1. LaYGaAl [Amm2]: HSE06 cell volume per atom 27.1 Å^3/atom
2. magnesium thioaluminate [#111]: r²SCAN+D3(BJ)-ATM cell volume per atom 21.5 Å^3/atom; vs experimental value: MgAl2S4 (Pnma): volume 19.10 Å³/atom (diffraction)
3. Al2GaInP4 [#82]: r²SCAN cell volume per atom 21.6 Å^3/atom
4. C2HfPb2V3 [#156]: PBEsol cell volume per atom 14.8 Å^3/atom
5. V2MoAl [Ama2]: PBEsol cell volume per atom 13.9 Å^3/atom
6. C2H8N4O4Se [#2]: r²SCAN+rVV10 cell volume per atom 9.3 Å^3/atom; vs experimental value: volume 9.86 Å³/atom (293 K, diffraction)
7. K3BiF6 [R3]: vdW-DF-cx cell volume per atom 19.6 Å^3/atom
8. YZn3 [#62]: r²SCAN cell volume per atom 18.0 Å^3/atom; vs experimental value: volume 18.62 Å³/atom (diffraction)
9. Al5As2N2Sb [#160]: PET-OMAD-S (machine-learned potential) cell volume per atom 18.2 Å^3/atom
10. AgCdGaTe3 [#8], Cm atomic arrangement with 57% mixed pairs: PET-OMAD-S+D3(BJ) (machine-learned potential) cell volume per atom 30.3 Å^3/atom
11. GeTe2Y3 [#15]: r²SCAN+rVV10 cell volume per atom 27.8 Å^3/atom
12. Ag3SF2 [Immm]: PBEsol cell volume per atom 15.6 Å^3/atom
13. zinc polonide [#216]: r²SCAN cell volume per atom 31.9 Å^3/atom; vs experimental value: volume 31.39 Å³/atom (diffraction)
14. Hf2S2Se4Sn [#156], pressurized to 3 GPa: rev-vdW-DF2 cell volume per atom 22.6 Å^3/atom
15. Co4KRbTe4 [#12], AFM, alternating (110) planes: LDA cell volume per atom 22.3 Å^3/atom
16. Ag2CuMo [#139]: LDA cell volume per atom 14.6 Å^3/atom
17. Be2Cd2HgS6Zn [#8]: r²SCAN+SOC cell volume per atom 20.6 Å^3/atom
18. Zr2Pt [I4/mcm]: r²SCAN cell volume per atom 20.3 Å^3/atom
19. FeMgSc2 [#123]: HSE06 cell volume per atom 19.2 Å^3/atom
20. Al6Cu3HfSc2 [#12]: r²SCAN cell volume per atom 16.0 Å^3/atom
21. AlGaHf2In2Ti2 [#25]: r²SCAN cell volume per atom 18.6 Å^3/atom
22. Ca4B6O13 [I-43m]: r²SCAN cell volume per atom 10.7 Å^3/atom
23. CTaV2 [#194]: MACE-MPA-0 (machine-learned potential) cell volume per atom 12.8 Å^3/atom
24. PdRuSc2 [#225]: HSE06 cell volume per atom 16.9 Å^3/atom
25. CoFeV2Zr2 [#38]: r²SCAN cell volume per atom 15.5 Å^3/atom
26. AcK2O5Rh [#71]: r²SCAN cell volume per atom 15.3 Å^3/atom
27. RhNiCu3Al5 [P4mm]: r²SCAN+rVV10 cell volume per atom 12.7 Å^3/atom
28. FeS3U [#63], +1.6% [001] uniaxial strain: SevenNet-l3i5 (machine-learned potential) cell volume per atom 16.7 Å^3/atom
29. Rb3KTl2F6 [C2/m]: r²SCAN cell volume per atom 21.5 Å^3/atom
30. AlAu5Pd6 [#71]: r²SCAN cell volume per atom 15.9 Å^3/atom
31. Br6Cu2Np [#14]: r²SCAN+rVV10 cell volume per atom 28.9 Å^3/atom
32. RuO(NO3)2 [Cmcm]: r²SCAN+rVV10 cell volume per atom 12.0 Å^3/atom